Experimental results

Experiment gives KNp2Se6 (Immm, Z = 2, 296 K, diffraction) a unit-cell volume of 480.9 Å³.
Experiments find that Er (hcp, P63/mmc, 2 atoms per cell, 293 K) has a unit-cell volume of 60.74 Å³.
Experiment gives La4Ge3S12 (rhombohedral, hexagonal axes, R3c, hexagonal axes, 114 atoms per cell) a unit-cell volume of 2640 Å³.
Experiment gives Fe2GeO4 (Fd-3m, Z = 8, single crystal, single-crystal structure determination) a unit-cell volume of 595.4 Å³.
Experiment gives C5H2NS2 (P21/c, Z = 4, 223 K, diffraction) a unit-cell volume of 567.5 Å³.
Experiments find that AgAl11O17 (beta-alumina, P63/mmc, 58 atoms per cell, 573 K, neutron powder diffraction) has a unit-cell volume of 613 Å³.
Experiment gives Cs3Ru2Cl9 (hexagonal, K3W2Cl9-related, P63/mmc, 28 atoms per cell) a unit-cell volume of 793.6 Å³.
Experiment gives MoSe2 (2H, P63/mmc, Z = 2, XRD) a unit-cell volume of 120.8 Å³.
Experiments find that KC3O5N4H (P-1, Z = 2, 173 K, diffraction) has a unit-cell volume of 341 Å³.
Experiments find that TbAl2Si2 (P-3m1, Z = 1, powder, X-ray diffraction) has a unit-cell volume of 100 Å³.
Experiments find that Zn2SiO4 (Imma, Z = 8, diffraction) has a unit-cell volume of 554.6 Å³.
Experiments find that Cs2HfI6 (Fm-3m, 36 atoms per cell, crystal structure determination) has a unit-cell volume of 1565 Å³.